DFT results

With HISS, we obtain for a (11-20) thin film of palladium diselenide (PdSe2) (about 8 Å thick) a theoretical band-gap energy of 0.0 eV. With r2SCAN, we obtain for neutral V_{Sc} in ScCoB4 (Pbam, orthorhombic) (Sc-rich) a defect formation energy (no ionic relaxation) of 4.87 eV and a change in total magnetization of 0.0 μ_B. With HSE06, we obtain for Ni2Cu13 (100) (P-1, triclinic) (8.1 Å film) a WF of 4.4 eV. With r2SCAN, we obtain for C15b NdMgNi4 a local magnetic moment on Nd excluding 4f moments of -0.04 μ_B and a local magnetic moment on Ni excluding 4f moments of 0.22 μ_B. With r2SCAN+rVV10, we obtain for BaCuSiTe3 (Pc) a ratio of bulk modulus to shear modulus of 1.87, a longitudinal sound velocity vL of 2.93 km s⁻¹, a shear sound velocity of 1.64 km s⁻¹, an average sound velocity of 1.82 km s⁻¹, a θD of 173 K and a lower limit of lattice thermal conductivity of 0.35 W/mK. Calculations on electrons in KAlTe2 (I4/mcm) with r2SCAN + SOC yield a peak thermoelectric power factor per relaxation time at 300 K for a thermopower magnitude of 100 μV/K or more of 2.5 ×10¹⁰ W/(m K² s) and a peak thermoelectric power factor per relaxation time at 600 K for a thermopower magnitude of 100 μV/K or more of 13 ×10¹⁰ W/(m K² s). Calculations on In0.25Al0.6875Ga0.0625As/ZnSe0.75Te0.25 on ZnSe0.75Te0.25(110) with HSE06 + SOC yield a valence-band edge of In0.25Al0.6875Ga0.0625As above that of ZnSe0.75Te0.25 of 0.296 eV, a theoretical Eg(In0.25Al0.6875Ga0.0625As) of 1.91 eV and a theoretical Eg(ZnSe0.75Te0.25) of 1.94 eV. Calculations on HgReO4Cl (C2/m) with r2SCAN+rVV10 yield a me* (DOS) of 5.8 m0, an effective density of states in the conduction band at 300 K of 3.5e+20 cm⁻³, an energy separation between the two lowest conduction bands of 0.48 eV, an effective mass of a hole (m*h) of 3.4 m0, a m*_DOS,h of 9.6 m0 and an effective density of states in the valence band at 300 K of 7.4e+20 cm⁻³. Calculations on ordered Zr2In0.5Ga0.5C (P-6m2, hexagonal) with r2SCAN yield a real permittivity ε′ at 633 nm of 3.5 and an imaginary dielectric function ε2(633 nm) of 17. Calculations on Ba6PtO5 (C2/m, monoclinic) with r2SCAN yield an elastic stiffness constant C11 of 103 GPa, an elastic stiffness constant C12 of 46.5 GPa, an elastic stiffness constant C13 of 46.4 GPa, an elastic stiffness constant C22 of 100 GPa, an elastic stiffness constant C23 of 43.9 GPa and an elastic stiffness constant C33 of 103 GPa. With r2SCAN, we obtain for Sc5Cu4Zn (P4/mmm) a mean atoms-in-molecules (AIM) basin volume for Sc of 11.7 Å3, a mean atoms-in-molecules (AIM) basin volume for Cu of 22.5 Å3 and a mean atoms-in-molecules (AIM) basin volume for Zn of 23.8 Å3. Calculations on 10H-silicon carbide (P3m1, trigonal) with r2SCAN shifted to the HSE06 gap yield a zero-frequency electronic refractive index of 2.50, an ε∞ of 6.25, a refractive index at 589 nm of 2.57, an optical anisotropy Δn in the long-wavelength limit of 0.037, a refractive-index anisotropy at 589 nm of 0.045 and a νd of 31. When SiC (hexagonal (synthetic moissanite), P63mc) is measured, the size of the birefringence is 0.043 (single crystal, at 589 nm). When SiC (moissanite) is measured, the refractive index is 2.65 (single crystal, synthetic gemstone). When SiC (phase not stated) is measured, the electronic permittivity is 6.7 (approximate). With r2SCAN+rVV10, we obtain for C19H11NO2 (Pc, monoclinic) a carbon 2p occupation number per atom of 2.7, a band center ε_2p − E_VBM of occupied C states of -5.56 eV, a hydrogen 1s occupation number per atom of 0.7, a band center ε_1s − E_VBM of occupied H states of -6.73 eV, an oxygen 2p occupation number per atom of 4.2 and a band center ε_2p − E_VBM of occupied O states of -6.31 eV. Calculations on indium fluoride (InF3) (R-3c, rhombohedral) with HSE06 yield a volume of 16 A^3/atom. As measured, InF3 (R-3c) has a volume of 15.19 Å³/atom (diffraction). Calculations on NdAg3Te3 (11-23) (R-3, rhombohedral) with r2SCAN yield a γ_surf of 0.2 J/m². Calculations on the ZrNCl/InSe vdW heterojunction with r2SCAN+rVV10 with HSE06 band edges (remark: this method failed a lab check: barrier for holes) yield a valence-band edge of InSe above that of ZrNCl of 0.963 eV.